Formula, Space group, System, Functional, Remark, Result, experiment
ScGaN2, R-3m, -1% biaxial strain in the (0001) plane, PBEsol on HSE06 bands with spin–orbit coupling, -, "directionally averaged electron mobility at 300 K 296.0 cm²/(V s); average in-plane electron mobility at 300 K (strain plane) 285.9 cm²/(V s); μ_e,⊥(300 K) along the strain-plane normal 316.4 cm²/(V s); isotropically averaged hole mobility (T = 300 K) 124.7 cm²/(V s); mean μ_p within the strained plane at T = 300 K 65.09 cm²/(V s); component of the hole mobility tensor normal to the strained plane at 300 K 243.8 cm²/(V s)", -
2H-tin disulfide, -, biaxially strained by +0.75% in the (0001) plane, PBEsol on HSE06 bands with spin–orbit coupling, -, "directionally averaged electron mobility at 300 K 74.16 cm²/(V s); average in-plane electron mobility at 300 K (strain plane) 78.01 cm²/(V s); μ_e,⊥(300 K) along the strain-plane normal 66.46 cm²/(V s); isotropically averaged hole mobility (T = 300 K) 21.06 cm²/(V s); mean μ_p within the strained plane at T = 300 K 6.231 cm²/(V s); component of the hole mobility tensor normal to the strained plane at 300 K 50.72 cm²/(V s)", "SnS2 (P-3m1): electron mobility = 46 cm²/(V s) (single crystal, 298 K, n-type, vapor transport, annealed 500 C in <1 atm sulfur)"
cubic gallium phosphide, -, -, PBEsol on HSE06 bands with spin–orbit coupling, -, directionally averaged electron mobility at 300 K 281.9 cm²/(V s); isotropically averaged hole mobility (T = 300 K) 237.9 cm²/(V s), "electron mobility = 150 cm²/(V s) (zincblende, 300 K, intrinsic), hole mobility = 150 cm²/(V s) (sphalerite, 293 K)"
cubic boron arsenide, -, biaxially strained by +2.4% in the (110) plane, PBEsol on HSE06 bands with spin–orbit coupling, -, "directionally averaged electron mobility at 300 K 1489 cm²/(V s); average in-plane electron mobility at 300 K (strain plane) 1619 cm²/(V s); μ_e,⊥(300 K) along the strain-plane normal 1230 cm²/(V s); isotropically averaged hole mobility (T = 300 K) 4274 cm²/(V s); mean μ_p within the strained plane at T = 300 K 2475 cm²/(V s); component of the hole mobility tensor normal to the strained plane at 300 K 7871 cm²/(V s)", -
Al2AsSb, P-4m2, -, PBEsol on HSE06 bands with spin–orbit coupling, -, "directionally averaged electron mobility at 300 K 1449 cm²/(V s); electron mobility perpendicular to the c axis at 300 K 1473 cm²/(V s); μ_e along c at 300 K 1400 cm²/(V s); average in-plane electron mobility at 300 K (strain plane) 1473 cm²/(V s); μ_e,⊥(300 K) along the strain-plane normal 1400 cm²/(V s)", -
zinc-blende boron nitride, -, biaxially strained by -0.5% in the (111) plane, PBEsol on HSE06 bands with spin–orbit coupling, -, "directionally averaged electron mobility at 300 K 1231 cm²/(V s); average in-plane electron mobility at 300 K (strain plane) 1242 cm²/(V s); μ_e,⊥(300 K) along the strain-plane normal 1208 cm²/(V s); isotropically averaged hole mobility (T = 300 K) 382.6 cm²/(V s); mean μ_p within the strained plane at T = 300 K 441.7 cm²/(V s); component of the hole mobility tensor normal to the strained plane at 300 K 264.6 cm²/(V s)", "unstrained BN (F-43m): electron mobility = 825 cm²/(V s) (295 K, Hall mobility, Hall effect); unstrained BN (cubic, F-43m): hole mobility = 500 cm²/(V s) (300 K)"
cassiterite (tin dioxide), -, -, PBEsol on HSE06 bands with spin–orbit coupling, -, directionally averaged electron mobility at 300 K 339.4 cm²/(V s); electron mobility perpendicular to the c axis at 300 K 290.4 cm²/(V s); μ_e along c at 300 K 437.4 cm²/(V s), "electron mobility = 240 cm²/(V s) (rutile, single crystal, 300 K, Hall mobility), electron mobility = 260 cm²/(V s), electron mobility = 250 cm²/(V s) (n-type)"
zinc-blende gallium arsenide, F-43m, biaxially strained by -4.5% in the (001) plane, PBEsol on HSE06 bands with spin–orbit coupling, -, "directionally averaged electron mobility at 300 K 397.3 cm²/(V s); average in-plane electron mobility at 300 K (strain plane) 337.0 cm²/(V s); μ_e,⊥(300 K) along the strain-plane normal 517.9 cm²/(V s); isotropically averaged hole mobility (T = 300 K) 1283 cm²/(V s); mean μ_p within the strained plane at T = 300 K 1503 cm²/(V s); component of the hole mobility tensor normal to the strained plane at 300 K 842.6 cm²/(V s)", "unstrained GaAs (F-43m): electron mobility = 8800 cm²/(V s) (low-field), hole mobility = 450 cm²/(V s) (295 K, Hall mobility)"
HP3-silicon disulfide, -, biaxially strained by -4.5% in the (001) plane, PBEsol on HSE06 bands with spin–orbit coupling, -, "directionally averaged electron mobility at 300 K 161.9 cm²/(V s); average in-plane electron mobility at 300 K (strain plane) 161.6 cm²/(V s); μ_e,⊥(300 K) along the strain-plane normal 162.5 cm²/(V s); isotropically averaged hole mobility (T = 300 K) 21.26 cm²/(V s); mean μ_p within the strained plane at T = 300 K 22.02 cm²/(V s); component of the hole mobility tensor normal to the strained plane at 300 K 19.72 cm²/(V s)", -
ordered Sc0.5Al0.5N, P-4m2, -, PBEsol on HSE06 bands with spin–orbit coupling, doubtful, "directionally averaged electron mobility at 300 K 276.8 cm²/(V s); electron mobility perpendicular to the c axis at 300 K 295.9 cm²/(V s); μ_e along c at 300 K 238.7 cm²/(V s); average in-plane electron mobility at 300 K (strain plane) 295.9 cm²/(V s); μ_e,⊥(300 K) along the strain-plane normal 238.7 cm²/(V s)", -
2H-SiC, P63mc, -, PBEsol on HSE06 bands with spin–orbit coupling, -, "directionally averaged electron mobility at 300 K 1572 cm²/(V s); electron mobility perpendicular to the c axis at 300 K 1294 cm²/(V s); μ_e along c at 300 K 2128 cm²/(V s); average in-plane electron mobility at 300 K (strain plane) 1711 cm²/(V s); μ_e,⊥(300 K) along the strain-plane normal 1294 cm²/(V s); isotropically averaged hole mobility (T = 300 K) 133.8 cm²/(V s)", "SiC (4H, P63mc): electron mobility = 1000 cm²/(V s) (298 K, undoped), electron mobility = 1000 cm²/(V s) (in the basal plane), electron mobility = 1000 cm²/(V s) (along c, 298 K, light doping, 1e14 cm-3), hole mobility = 0.012 m²/(V s), or 120 cm²/(V s) (300 K, undoped)"